First-principles data

Within PET-OMAD-S (machine-learned potential), antifluorite Mg$_2$Pb is found to have a frequency of the lowest Γ-point optical mode (negative values denote imaginary frequencies) of 174.6 1/cm, a mean coefficient of linear thermal expansion at T = 300 K of 25.38 ×10⁻⁶ K⁻¹, a Grüneisen γ(300 K) of 2.006, a Cp (300 K) of 74.73 J/(mol K) and a S_298.15 of 115.35 J/(mol K). When it is measured, the linear thermal expansion coefficient is 21.5 10⁻⁶/K (298 K), the heat capacity is 72.43 J/(mol K) (300 K) and the standard entropy is 119.3 J/(mol K) (298 K). Within PBE, cubic AuGa$_2$ in Fm-3m, #225 is found to have a frequency of the lowest Γ-point optical mode (negative values denote imaginary frequencies) of 129.4 1/cm, a mean coefficient of linear thermal expansion at T = 300 K of 19.82 ×10⁻⁶ K⁻¹, a Grüneisen γ(300 K) of 1.967, a Cp (300 K) of 76.29 J/(mol K) and a S_298.15 of 134.01 J/(mol K). Within PET-OMAD-S (machine-learned potential), tetragonal AlAs$_3$In$_2$ in I-4m2, #119 is found to have a frequency of the lowest Γ-point optical mode (negative values denote imaginary frequencies) of 49.68 1/cm, a mean coefficient of linear thermal expansion at T = 300 K of 6.220 ×10⁻⁶ K⁻¹, a Grüneisen γ(300 K) of 0.730, a Cp (300 K) of 140.46 J/(mol K) and a S_298.15 of 215.10 J/(mol K). cubic SrF2 in Fm-3m was studied in LDA, where its frequency of the lowest Γ-point optical mode (negative values denote imaginary frequencies) equals 236.6 1/cm, its mean coefficient of linear thermal expansion at T = 300 K equals 15.39 ×10⁻⁶ K⁻¹, its Grüneisen γ(300 K) equals 1.609, its Cp (300 K) equals 68.67 J/(mol K) and its S_298.15 equals 78.06 J/(mol K). In experiments on SrF2 (Fm-3m), the linear thermal expansion coefficient is 19 10⁻⁶/K (295 K), the Grüneisen parameter is 1.65 (high-temperature value, thermal expansion), the heat capacity is 69.9 J/(mol K) (295 K) and the standard entropy is 82.1 J/(mol K) (298 K). Within PBEsol, RhAl3 in Pm-3m is found to have a frequency of the lowest Γ-point optical mode (negative values denote imaginary frequencies) of 140.1 1/cm, a mean coefficient of linear thermal expansion at T = 300 K of 14.58 ×10⁻⁶ K⁻¹, a Grüneisen γ(300 K) of 2.448, a Cp (300 K) of 92.88 J/(mol K) and a S_298.15 of 107.92 J/(mol K). orthorhombic ClIn in Cmcm, #63 was studied in PBEsol, where its frequency of the lowest Γ-point optical mode (negative values denote imaginary frequencies) equals 24.30 1/cm, its mean coefficient of linear thermal expansion at T = 300 K equals 43.70 ×10⁻⁶ K⁻¹, its Grüneisen γ(300 K) equals 1.899, its Cp (300 K) equals 52.78 J/(mol K) and its S_298.15 equals 103.64 J/(mol K). Experimentally, ClIn (P213) has a heat capacity of 51.5 J/(mol K) (298 K) and a standard entropy of 22.7 cal/(mol K) (298 K). Within PET-OMAD-S (machine-learned potential), tetragonal Al$_3$Ta in P4/mmm, #123 is found to have a frequency of the lowest Γ-point optical mode (negative values denote imaginary frequencies) of 76.23 1/cm, a mean coefficient of linear thermal expansion at T = 300 K of 16.57 ×10⁻⁶ K⁻¹, a Grüneisen γ(300 K) of 2.301, a Cp (300 K) of 93.76 J/(mol K) and a S_298.15 of 110.28 J/(mol K). When Al3Ta (I4/mmm) is measured, the linear thermal expansion coefficient is 11.7 10⁻⁶/K. Within PBEsol, cubic GaNi$_2$Ta in Fm-3m, #225 is found to have a frequency of the lowest Γ-point optical mode (negative values denote imaginary frequencies) of 139.9 1/cm, a mean coefficient of linear thermal expansion at T = 300 K of 11.14 ×10⁻⁶ K⁻¹, a Grüneisen γ(300 K) of 2.303, a Cp (300 K) of 98.96 J/(mol K) and a S_298.15 of 147.84 J/(mol K). Within PBEsol, orthorhombic B$_2$Ru in Fddd, #70 is found to have a frequency of the lowest Γ-point optical mode (negative values denote imaginary frequencies) of 272.5 1/cm, a mean coefficient of linear thermal expansion at T = 300 K of 4.558 ×10⁻⁶ K⁻¹, a Grüneisen γ(300 K) of 1.285, a Cp (300 K) of 52.14 J/(mol K) and a S_298.15 of 39.42 J/(mol K). Within PET-OMAD-S (machine-learned potential), cubic GeMg$_2$ is found to have a frequency of the lowest Γ-point optical mode (negative values denote imaginary frequencies) of 209.8 1/cm, a mean coefficient of linear thermal expansion at T = 300 K of 20.59 ×10⁻⁶ K⁻¹, a Grüneisen γ(300 K) of 1.677, a Cp (300 K) of 71.82 J/(mol K) and a S_298.15 of 91.77 J/(mol K). When it is measured, the linear thermal expansion coefficient is 15 10⁻⁶/K (300 K, quoted from Chung et al.), the Grüneisen parameter is 1.38 (high-temperature value, thermal expansion), the heat capacity is 16.62 cal/(mol K) (298 K) and the standard entropy is 20.67 cal/(mol K) (298 K). cubic BaO$_3$Sn in Pm-3m, #221 (20 GPa) was studied in PET-OMAD-S (machine-learned potential), where its frequency of the lowest Γ-point optical mode (negative values denote imaginary frequencies) equals 158.3 1/cm, its mean coefficient of linear thermal expansion at T = 300 K equals 5.893 ×10⁻⁶ K⁻¹, its Grüneisen γ(300 K) equals 1.640, its Cp (300 K) equals 99.80 J/(mol K) and its S_298.15 equals 110.80 J/(mol K). In experiments on BaO3Sn (cubic, Pm-3m) at ambient pressure, the linear thermal expansion coefficient is 9.3 10⁻⁶/K (ceramic, 300 to 1773 K, about 95% dense, dilatometry). Within PET-OMAD-S (machine-learned potential), NaZnP in P4/nmm is found to have a frequency of the lowest Γ-point optical mode (negative values denote imaginary frequencies) of 113.1 1/cm, a mean coefficient of linear thermal expansion at T = 300 K of 26.37 ×10⁻⁶ K⁻¹, a linear thermal expansivity normal to the c-axis at 300 K of 25.26 ×10⁻⁶ K⁻¹, a linear thermal expansion coefficient parallel to the c axis at 300 K of 28.61 ×10⁻⁶ K⁻¹, a Grüneisen γ(300 K) of 1.700 and a Cp (300 K) of 72.93 J/(mol K). PtCu3 in Pm-3m (at 3 GPa) was studied in PET-OMAD-S (machine-learned potential), where its frequency of the lowest Γ-point optical mode (negative values denote imaginary frequencies) equals 137.6 1/cm, its mean coefficient of linear thermal expansion at T = 300 K equals 11.61 ×10⁻⁶ K⁻¹, its Grüneisen γ(300 K) equals 2.066, its Cp (300 K) equals 96.52 J/(mol K) and its S_298.15 equals 135.92 J/(mol K). Within PET-OMAD-S (machine-learned potential), Ta3TiC4 in P4/mmm is found to have a frequency of the lowest Γ-point optical mode (negative values denote imaginary frequencies) of 102.8 1/cm, a mean coefficient of linear thermal expansion at T = 300 K of 5.269 ×10⁻⁶ K⁻¹, a linear thermal expansivity normal to the c-axis at 300 K of 6.385 ×10⁻⁶ K⁻¹, a linear thermal expansion coefficient parallel to the c axis at 300 K of 3.039 ×10⁻⁶ K⁻¹, a Grüneisen γ(300 K) of 1.666 and a Cp (300 K) of 145.44 J/(mol K). α-SiZr was studied in PET-OMAD-S (machine-learned potential), where its frequency of the lowest Γ-point optical mode (negative values denote imaginary frequencies) equals 144.9 1/cm, its mean coefficient of linear thermal expansion at T = 300 K equals 8.894 ×10⁻⁶ K⁻¹, its Grüneisen γ(300 K) equals 1.679, its Cp (300 K) equals 44.58 J/(mol K) and its S_298.15 equals 48.76 J/(mol K). As measured, SiZr (phase not stated) has a linear thermal expansion coefficient of 8.3 10⁻⁶/K. hexagonal Al$_5$W in P6$_3$22, #182 was studied in PBEsol, where its frequency of the lowest Γ-point optical mode (negative values denote imaginary frequencies) equals 115.8 1/cm, its mean coefficient of linear thermal expansion at T = 300 K equals 9.885 ×10⁻⁶ K⁻¹, its linear thermal expansivity normal to the c-axis at 300 K equals 10.23 ×10⁻⁶ K⁻¹, its linear thermal expansion coefficient parallel to the c axis at 300 K equals 9.201 ×10⁻⁶ K⁻¹, its Grüneisen γ(300 K) equals 1.633 and its Cp (300 K) equals 134.28 J/(mol K).